marcasite FeTe2 (Pnnm): theory against experiment

Volume
- lab: 21.44 Å³/atom (diffraction)
- calculated, PW91: 21.3 Å³/atom
- calculated, HSE06+D3: 20.08 Å³/atom
- calculated, vdW-DF3-opt2: 20.98 Å³/atom
- calculated, DFT-PBE: 21.36 Å³/atom
- calculated, MACE-MPA-0 (machine-learned potential): 20.59 Å³/atom
- calculated, DFT-HSE06: 21.2 Å³/atom
- calculated, DFT (LDA): 20.2 Å³/atom
- calculated, PBE+U: 27.37 Å³/atom
- calculated, DFT-PBEsol: 20.37 Å³/atom
- calculated, BLYP: 23.11 Å³/atom
- calculated, vdW-DF2: 24.2 Å³/atom
- calculated, DFT-r2SCAN: 21.19 Å³/atom
- calculated, PET-MAD-S 1.6 (machine-learned potential): 21.18 Å³/atom
- calculated, PBE0: 21.22 Å³/atom

Entropy at 300 K
- lab: 23.95 cal/(mol K) (standard entropy, 298 K)
- lab: 23.94 cal/(mol K) (standard entropy, ε, 298 K)
- calculated, DFT-PBEsol: 93.75 J/(K mol FeTe2)
- calculated, DFT-r2SCAN: 94.44 J/(K mol FeTe2)
- calculated, PET-OMAD-S (machine-learned potential): 97.47 J/(K mol FeTe2)

Heat capacity at 300 K
- lab: 17.6 cal/(mol K) (heat capacity, 298 K)
- lab: 73.89 J/(mol K) (heat capacity, 302.2 K)
- lab: 17.621 cal/(mol K) (heat capacity, ε, 298 K)
- calculated, DFT-PBEsol: 71.16 J/(K mol FeTe2)
- calculated, PET-OMAD-S (machine-learned potential): 71.25 J/(K mol FeTe2)
- calculated, DFT-r2SCAN: 71.1 J/(K mol FeTe2)

Formation energy
- lab: -17.3 kcal/mol, or -0.25 eV/atom (formation enthalpy, ε, 298 K)
- lab: -17.2 kcal/mol, or -0.249 eV/atom (formation enthalpy, 298 K)
- calculated, DFT-HSE06: -0.023 eV/atom
- calculated, HSE06, corrected for spin-orbit coupling: -0.014 eV/atom
- calculated, revTPSS: -0.199 eV/atom
- calculated, DFT-r2SCAN: -0.065 eV/atom
- calculated, DFT-PBE: -0.173 eV/atom
- calculated, DFT-PBEsol: -0.266 eV/atom
- calculated, BLYP: -0.035 eV/atom
- calculated, PBE0: -0.038 eV/atom
- calculated, revPBE: -0.126 eV/atom
- calculated, DFT (LDA): -0.157 eV/atom
- calculated, RPBE: -0.092 eV/atom
- calculated, HSEsol: -0.088 eV/atom
- calculated, r2SCAN+rVV10: -0.103 eV/atom
- calculated, B3LYP: 0.035 eV/atom

Band gap
- lab: 0.35 eV (electrical transport)
- lab: 0.92 eV (marcasite, polycrystal, thermal gap, from data above 600 K)
- calculated, DFT-r2SCAN: 0.40 eV
- calculated, HSE06, on the r2SCAN structure: 1.09 eV
- calculated, BLYP: 0.10 eV
- calculated, vdW-DF3-opt2: 0.00 eV
- calculated, vdW-DF2: 0.11 eV
- calculated, PBE0: 1.97 eV
- calculated, rVV10: 0.06 eV
- calculated, DD-r2SCANH with spin-orbit coupling, on the r2SCAN structure: 0.75 eV
- calculated, GLLB-SC, on the r2SCAN structure: 0.30 eV
- calculated, r2SCAN's gap plus its shift to 300 K, by r2SCAN's harmonic phonons, and in part a learned potential's expansion of a structure that it relaxed and DFT didn't, on the r2SCAN structure: 0.32 eV
- calculated, DFT (LDA): 0.00 eV
- calculated, B3LYP, on the r2SCAN structure: 1.51 eV
- calculated, RPBE: 0.10 eV
- calculated, DFT-PBEsol: 0.00 eV

Cohesive energy
- lab: 3.02 eV per atom (atomization enthalpy at 298 K, from formation enthalpy)
- calculated, the RPA on formation and cohesion (on r2SCAN's orbitals): 3.12 eV/atom
- calculated, DFT-PBE: 3.42 eV/atom
- calculated, r2SCAN+rVV10: 3.41 eV/atom
- calculated, DFT-r2SCAN: 3.13 eV/atom